First-principles data

AgHg2InTe4 (I-42m) / r2SCAN+rVV10 / Pugh's ratio B/G: 3.28 / longitudinal sound velocity: 2.99 km/s / transverse elastic wave velocity v_t: 1.39 km/s / average speed of sound: 1.57 km/s / Debye temperature T_D: 144 K / κ_L,min: 0.31 W m-1 K-1
LaSc4Ag5 (P4/mmm) / r2SCAN meta-GGA (remark: metallic, and in good metals electrons carry most of the heat) / Pugh's ratio B/G: 2.59 / longitudinal sound velocity: 4.25 km/s / transverse elastic wave velocity v_t: 2.15 km/s / average speed of sound: 2.41 km/s / Debye temperature T_D: 259 K / κ_L,min: 0.62 W m-1 K-1
RbHf2Br9 (P2/c) / r2SCAN+rVV10 / Pugh's ratio B/G: 1.74 / longitudinal sound velocity: 2.22 km/s / transverse elastic wave velocity v_t: 1.26 km/s / average speed of sound: 1.41 km/s / Debye temperature T_D: 131 K / κ_L,min: 0.26 W m-1 K-1
SrCuSn4 (P21/m) / r2SCAN meta-GGA (remark: metallic, and in good metals electrons carry most of the heat) / Pugh's ratio B/G: 2.56 / longitudinal sound velocity: 3.37 km/s / transverse elastic wave velocity v_t: 1.71 km/s / average speed of sound: 1.91 km/s / Debye temperature T_D: 192 K / κ_L,min: 0.43 W m-1 K-1
Zr2RhIr (Pm) / r2SCAN meta-GGA (remark: metallic, and in good metals electrons carry most of the heat) / Pugh's ratio B/G: 4.68 / longitudinal sound velocity: 4.51 km/s / transverse elastic wave velocity v_t: 1.84 km/s / average speed of sound: 2.08 km/s / Debye temperature T_D: 236 K / κ_L,min: 0.66 W m-1 K-1
Y4SnBiSe2 (P2/m) / r2SCAN+rVV10 (remark: metallic, and in good metals electrons carry most of the heat) / Pugh's ratio B/G: 1.62 / longitudinal sound velocity: 4.38 km/s / transverse elastic wave velocity v_t: 2.55 km/s / average speed of sound: 2.83 km/s / Debye temperature T_D: 280 K / κ_L,min: 0.58 W m-1 K-1
BaMgZnV2O8 (Iba2) / r2SCAN meta-GGA / Pugh's ratio B/G: 1.97 / longitudinal sound velocity: 5.87 km/s / transverse elastic wave velocity v_t: 3.23 km/s / average speed of sound: 3.60 km/s / Debye temperature T_D: 461 K / κ_L,min: 1.3 W m-1 K-1
Ti5FeNi4 (P4/mmm) / r2SCAN meta-GGA (remark: metallic, and in good metals electrons carry most of the heat) / Pugh's ratio B/G: 2.92 / longitudinal sound velocity: 5.76 km/s / transverse elastic wave velocity v_t: 2.79 km/s / average speed of sound: 3.14 km/s / Debye temperature T_D: 394 K / κ_L,min: 1.1 W m-1 K-1
PdZrTe2 (P3m1) / r2SCAN+rVV10 / Pugh's ratio B/G: 2.56 / longitudinal sound velocity: 2.98 km/s / transverse elastic wave velocity v_t: 1.51 km/s / average speed of sound: 1.69 km/s / Debye temperature T_D: 166 K / κ_L,min: 0.36 W m-1 K-1
LuMnSi (Pnma) / r2SCAN meta-GGA (remark: metallic, and in good metals electrons carry most of the heat) / Pugh's ratio B/G: 1.36 / longitudinal sound velocity: 4.76 km/s / transverse elastic wave velocity v_t: 2.90 km/s / average speed of sound: 3.20 km/s / Debye temperature T_D: 365 K / κ_L,min: 0.86 W m-1 K-1 [experimental value: Debye temperature 333 K (polycrystal, calorimetric, T³ term below 10 K)]
YMgGaS4 (Imma) / r2SCAN meta-GGA / Pugh's ratio B/G: 2.15 / longitudinal sound velocity: 6.03 km/s / transverse elastic wave velocity v_t: 3.23 km/s / average speed of sound: 3.61 km/s / Debye temperature T_D: 386 K / κ_L,min: 0.90 W m-1 K-1
Y4Au3Ge (Pmm2) / r2SCAN meta-GGA (remark: metallic, and in good metals electrons carry most of the heat) / Pugh's ratio B/G: 2.88 / longitudinal sound velocity: 3.81 km/s / transverse elastic wave velocity v_t: 1.85 km/s / average speed of sound: 2.08 km/s / Debye temperature T_D: 216 K / κ_L,min: 0.51 W m-1 K-1
Sc2ZnSe (Cmcm) / r2SCAN meta-GGA (remark: metallic, and in good metals electrons carry most of the heat) / Pugh's ratio B/G: 1.72 / longitudinal sound velocity: 5.50 km/s / transverse elastic wave velocity v_t: 3.15 km/s / average speed of sound: 3.50 km/s / Debye temperature T_D: 385 K / κ_L,min: 0.90 W m-1 K-1
Sr4MnTiO8 (Cmmm) / r2SCAN+U / Pugh's ratio B/G: 1.65 / longitudinal sound velocity: 6.93 km/s / transverse elastic wave velocity v_t: 4.01 km/s / average speed of sound: 4.45 km/s / Debye temperature T_D: 561 K / κ_L,min: 1.5 W m-1 K-1
SmIr2Si2 (I4/mmm) / r2SCAN meta-GGA (remark: metallic, and in good metals electrons carry most of the heat) / Pugh's ratio B/G: 1.56 / longitudinal sound velocity: 5.34 km/s / transverse elastic wave velocity v_t: 3.14 km/s / average speed of sound: 3.48 km/s / Debye temperature T_D: 404 K / κ_L,min: 0.99 W m-1 K-1
ZrFe2Zn20 (Fd-3m) / r2SCAN meta-GGA (remark: metallic, and in good metals electrons carry most of the heat) / Pugh's ratio B/G: 1.95 / longitudinal sound velocity: 4.77 km/s / transverse elastic wave velocity v_t: 2.63 km/s / average speed of sound: 2.93 km/s / Debye temperature T_D: 360 K / κ_L,min: 0.95 W m-1 K-1